## YSn3Sb4 [Pm-3m], wavelength: 532, thickness: 10
GGA-PBE results
lowest principal plasma energy: 5.40 eV
reflectivity at 532 nm: 72 %
plasmonic quality factor −ε1/ε2 at 532 nm: 1.03
CIE L*: 88
CIE a*: -2
CIE b*: 6

## Mn3CrO8 [P1, #1]
r2SCAN+U results
energy relative to competing phases: 29 meV/atom

## Th2Ru [I4/mcm, #140]
GGA-PBEsol results
atomic volume: 24.4 Å^3/atom

## barium zincate (BaZnO2) [P3121, #152], (10-10) face, 6.8 Å slab
GGA-PBEsol results
computed electronic band gap: 1.92 eV

## Hf2Pd [I4/mmm], -0.5% biaxial strain in the (001) plane
GGA-PBE results
atomic volume: 19.5 Å^3/atom
experimental value: unstrained Hf2Pd (I4/mmm): volume = 19.48 Å³/atom (diffraction)

## ordered KI0.5Cl0.5 [P4/mmm, #123]
GGA-PBEsol results
hole effective mass (harmonic mean over directions): 1.048 m_e
Hill-averaged shear modulus GH: 7.34 GPa
Hill-averaged Young's modulus: 18.76 GPa
largest normal-mode wavenumber at the simulation cell's Brillouin-zone center: 149.1 cm^-1
enthalpy of mixing ΔH_mix from the Fm-3m end members KCl and KI: 51.17 meV/atom
polycrystalline Poisson's ratio ν (Hill average): 0.278

## calcium chloride (CaCl2) [Fm-3m, #225]
GGA-PBEsol results
hole effective mass (harmonic mean over directions): 0.900 m_e
Hill-averaged shear modulus GH: 14.90 GPa
Hill-averaged Young's modulus: 40.13 GPa
C11: 95.14 GPa
C12: 17.73 GPa

## Sc2Ge2O7 [Fd-3m]
HSE results
computed smallest direct band-gap energy Eg,dir: 5.71 eV

## CdFeF4 [C2/c, #15]
r2SCAN+U results
crystallographic density Dx: 5.37 g cm⁻³

## FeCo2 [Pnma, #62]
GGA-PBE results
atomic volume: 11.3 Å^3/atom

## Zr2S3Se [P3m1]
DFT-LDA results
remark: doubtful: the gap is so narrow that the bands may be inverted
CBM effective mass: 0.48 m_e

## wurtzite BeO [P63mc], -1% biaxial strain in the (0001) plane
GGA-PBE results
atomic volume: 6.9 Å^3/atom
experimental value: unstrained BeO (P63mc): volume = 6.90 Å³/atom (diffraction)

## NiPd2O4 [Fd-3m, #227]
r²SCAN results
maximum on-site magnetic moment: 1.46 μ_B
magnetization: 0.00 T
spin polarization ratio at the Fermi energy (absolute value): 99 %

## Hg2(OH)Cl [P21/m]
HSE results
computed smallest direct band-gap energy Eg,dir: 3.72 eV

## Zn3InAlO6 [R3m, #160], ε_biax = +2% in the (0001) plane
GGA-PBE results
strain energy per atom: 6.843 meV/atom
average in-plane stress (tensile positive): 4.516 GPa

## potassium hexafluoroarsenate (KAsF6) [R-3, #148]
r²SCAN results
ΔEf: -2.65 eV atom⁻¹

## Ni4SnAs3 [Imm2]
r²SCAN results
crystallographic density Dx: 8.16 g cm⁻³
energy relative to competing phases: 7 meV/atom
atomisation energy per atom: 4.09 eV atom⁻¹
DOS at the Fermi level: 0.41 per eV per atom

## Li3Al2VO6 [C2/m, #12]
r2SCAN+U results
computed electronic band gap: 1.64 eV

## sulvanite copper niobium selenide
r²SCAN results
r2SCAN high-frequency relative permittivity: 6.95

## Cs2MoO2F4 [Cm]
DD-r2SCANH with spin-orbit coupling results
DD-r2SCANH minimum direct gap minus fundamental gap: 0.03 eV

## ScNbO4 [I41md]
r²SCAN results
surface energy weighted by Wulff facet area fractions: 0.97 J/m2
degree of flatness of the equilibrium particle shape: 1
energy of formation for a particle 5 nanometres in size: -3.220 eV atom⁻¹

## parascandolaite (potassium magnesium fluoride), at 3 GPa
GGA-PBEsol results
remark: without LO-TO splitting
ω_max(Γ): 512 cm^-1
experimental value: KMgF3 (Pm-3m): highest zone-centre phonon = 457 cm⁻¹ (at room temperature, by far-infrared reflectivity, on a single crystal)

## rock-salt yttrium monosulfide
r²SCAN results
remark: without LO-TO splitting
ω_max(Γ): 291 cm^-1

## GaSbO4 [P21212], wavelength: 1064
at 1064 nm, r2SCAN carried to HSE06's gap by Miller's rule results
largest phase-matchable effective SHG coefficient at 1064 nm: 0.38 pm/V
phase-matched figure of merit d_eff²/n³ at 1064 nm: 0.018 pm²/V²
orientationally averaged second-order non-linear coefficient d for a 1064 nm pump: 0.94 pm/V
maximum SHG coefficient d for parallel pump and harmonic polarizations at 1064 nm: 1.29 pm/V

## copper(I) tetrabromoaluminate (CuAlBr4) [P-42c, #112]
r2SCAN+rVV10 results
CBM effective mass: 0.33 m_e

## AgNiCu2 [Cm]
EAM (force field) results
Hill-averaged shear modulus GH: 18.98 GPa
Hill-averaged Young's modulus: 53.91 GPa
polycrystalline Poisson's ratio ν (Hill average): 0.420
aggregate compressional wave velocity VP: 3.886 km/s
transverse acoustic velocity vT in polycrystalline form: 1.441 km/s
Debye characteristic temperature from elastic data: 205.4 K

## Y2NS [R-3m]
r²SCAN results
crystallographic density Dx: 5.24 g cm⁻³
energy relative to competing phases: 9 meV/atom
atomisation energy per atom: 6.10 eV atom⁻¹
DOS at the Fermi level: 0.31 per eV per atom

## W3Ag [Cmmm, #65]
GGA-PBE results
density of electronic states g(E) within roughly 0.2 eV on either side of the Fermi level: 0.649 states/eV per atom
⟨vF⟩: 5.094 10⁵ m/s

## NaPd3TlS2 [R-3m]
PET-OMAD, quasi-harmonic to first order (on a structure that the potential relaxed and DFT didn't) results
orientationally averaged coefficient of linear thermal expansion α at 300 K from a machine-learned interatomic potential: 18.2 ×10⁻⁶ K⁻¹
MLIP-predicted coefficient of thermal expansion αa at 300 K: 10.2 ×10⁻⁶ K⁻¹
MLIP-predicted axial thermal expansion coefficient αb at 300 K: 10.2 ×10⁻⁶ K⁻¹
MLIP-predicted c-axis CTE at 300 K: 34.1 ×10⁻⁶ K⁻¹

## Gd2RhAl3 [P63/mmc]
GGA-PBE results
remark: metallic, and in good metals electrons carry most of the heat
average sound velocity vm: 3.14 km/s
maximum sound velocity over all directions: 5.11 km/s
slowest speed of sound in any crystal direction: 2.68 km/s
polycrystalline acoustic impedance: 34.1 MRayl
Cahill minimum thermal conductivity κ_min at 300 K: 0.74 W/(m K)

## ZnCdGa4Se8 [C2, #5], with the lattice vectors of ZnCdAl4Se8
r2SCAN+rVV10 results
computed electronic band gap: 1.90 eV

## SiO2 [P6222], +1% uniaxial strain along [1-100]
r²SCAN results
computed direct band gap: 6.498 eV
experimental value: unstrained SiO2 (P42/mnm): optical gap = 8.75 eV (single crystal, 290 K, optical absorption threshold)